compound  symmetry  system  observed  method  remark  result
Y2PdCu  P21/m  -  -  r2SCAN meta-GGA  -  reflectance dip wavelength 400 nm; reflectance at the dip 37 %
Ba3Ca4Mg3O24Si6Sr2  P3, No. 143  -  -  r2SCAN meta-GGA  -  energy offset between the first and second valence bands 0.00 eV
RbAuP  Cmce  -  -  HSE06 hybrid DFT  -  calculated smallest valence-to-conduction band separation at the same k-point 1.82 eV; calculated band gap with SOC 1.24 eV; calculated smallest same-k valence-to-conduction gap with SOC 1.83 eV
Co2HfSc  P4/mmm, No. 123  -  -  r2SCAN meta-GGA  -  slope of ln(magnetic moment) vs. ln(volume) 1.68; bulk modulus B 127 GPa
Ge2PtSe2Te2  C2/m, No. 12  -  -  r2SCAN with spin–orbit coupling  The undoped crystal's own electrons and holes change the coefficient by 10 μV/K or more up to 10¹⁸ per cm³ at 300 K, up to 10¹⁹ at 600 K and up to 10²⁰ at 900 K, and the second set's often at heavier doping and lower temperature too. Those values, of which some even have their sign reversed, hang on the gap, and on giving electrons and holes the same relaxation time. r2SCAN usually makes a gap too narrow. HSE06 gives these bands a gap of 0.40 eV  ratio of electrical conductivity to relaxation time at room temperature without doping 0.12 ×10¹⁸ per Ω m s; ratio of electrical conductivity to relaxation time at 600 K without doping 1.2 ×10¹⁸ per Ω m s; ratio of electrical conductivity to relaxation time at 900 K without doping 3.9 ×10¹⁸ per Ω m s
BiHO12P4 (001)  P-1, No. 2  outermost layer O, subsurface O and PO, from the bulk band edges  -  HSE06 hybrid DFT  -  surface ionization potential (IP) 9.91 eV
FeN  F-43m, No. 216  neutral missing iron atom (VFe), in the iron-rich limit  -  r2SCAN meta-GGA  -  unrelaxed formation energy E_f 5.20 eV
CoZr2 (101)  I4/mcm, No. 140  outermost layer Zr, subsurface Co  -  r2SCAN meta-GGA  -  local magnetic moment of the topmost Co atoms 1.15 Bohr magnetons
CaGe2Sr2Zn2  R-3m, No. 166  -  -  r2SCAN+rVV10  -  average interband ε₂ between 800 and 2500 nm 16
Mo2S2Se4Ti  P3m1, No. 156  -  -  r2SCAN+rVV10  -  Ti-site Vzz -5.30 ×10²¹ V/m²; Ti quadrupolar asymmetry parameter ηQ 0.00; size of the Ti NMR quadrupolar coupling CQ 31.7 MHz; highest ν_NQR(Ti) 6.79 MHz
ClFRb  I4/mmm, No. 139  -  -  GGA-PBEsol  -  polycrystalline shear modulus in the Voigt-Reuss-Hill approximation 9.11 GPa; VRH Young's modulus 23.98 GPa; elastic stiffness c11 33.60 GPa; elastic stiffness c12 15.74 GPa; elastic stiffness c13 10.02 GPa
H2Mg4Mo2N10W3  Cmcm, No. 63  -  -  HSE06 hybrid DFT  -  calculated bandgap 1.53 eV
B3CsH8  Cmcm, No. 63  -  -  r2SCAN meta-GGA  -  electron occupation of the 5p subshell per cesium atom 6.0; occupied Cs 5p band center relative to the valence band maximum -5.97 eV; electron occupation of the 2p subshell per boron atom 2.6; occupied B 2p band center relative to the valence band maximum -1.91 eV; electron occupation of the 1s subshell per hydrogen atom 0.9; occupied H 1s band center relative to the valence band maximum -2.55 eV
AlGeO3  P-31m  (10-10) surface, ending in AlO2 over Ge2O2  -  r2SCAN meta-GGA  -  energy of the lowest unoccupied surface state below the CBM 0.21 eV; azimuthally averaged tensile surface stress 1.6 N/m
C8Nb  P6/mmm, No. 191  -  -  r2SCAN meta-GGA  -  G 139 GPa; Young's modulus E 343 GPa
B1 CdO  -  -  smallest direct gap = 2.3 eV (rock salt)  HSEsol  -  calculated smallest valence-to-conduction band separation at the same k-point 2.41 eV
GeO6Zr2  Cm, No. 8  -  -  GGA-PBEsol  -  wavenumber of the lowest-lying optical phonon at the Brillouin zone centre (negative if imaginary) 113.1 cm^-1; average high-frequency dielectric constant 4.722; mean long-wavelength refractive index 2.173
CoNiPd (100)  C2/m, No. 12  film thickness 21.3 Å  -  r2SCAN+rVV10  -  density of electronic states g(E) within roughly 0.2 eV on either side of the Fermi level 0.829 states/eV per atom; spin polarization ratio near the Fermi energy -68.14 %; maximum site-projected spin moment 2.147 Bohr magnetons
P2Se6Ti  R3, No. 146  evaluated at temperature T = 300 K  -  r2SCAN+rVV10  -  phononic part of the thermal conductivity 3.9 W m⁻¹ K⁻¹; isotopically pure lattice thermal conductivity 3.9 W m⁻¹ K⁻¹; lattice thermal conductivity at a crystallite size of 100 nm 2.4 W m⁻¹ K⁻¹; lattice heat diffusivity 2.6 mm²/s; isochoric heat capacity per unit volume 1.46 MJ/(m³ K); heat-capacity-weighted anharmonic linewidth-to-frequency ratio in percent 1.0
LaMoO6Sr2  C2/m, No. 12  -  -  r2SCAN+U  -  single-crystal elastic constant C44 55.8 GPa; single-crystal elastic constant C55 62.7 GPa; single-crystal elastic constant C66 18.8 GPa; single-crystal elastic constant C15 10.8 GPa; single-crystal elastic constant C25 -14.3 GPa; single-crystal elastic constant C35 -24.0 GPa
Ag2AuMgY4  R-3m, No. 166  -  -  r2SCAN meta-GGA  -  G 26.3 GPa; Young's modulus E 69.7 GPa; ν 0.33; ρ 6.73 g/cm^3; bulk modulus B 67.4 GPa; universal anisotropy factor AU 0.21
HfTe5  Cmcm, No. 63  -  volume = 32.95 Å³/atom (diffraction)  PET-MAD-S 1.6+D3(BJ) (machine-learned potential)  -  volume per atom 33.1 Å3/atom
SeTa2  P4/nmm, No. 129  -  -  r2SCAN+rVV10  -  single-crystal elastic constant C11 247 GPa; single-crystal elastic constant C12 132 GPa; single-crystal elastic constant C13 33.5 GPa; single-crystal elastic constant C33 75.7 GPa; single-crystal elastic constant C44 27.1 GPa; single-crystal elastic constant C66 103 GPa
AsSc5Se4  Immm, No. 71  -  -  r2SCAN+rVV10  -  volume per atom 20.2 Å3/atom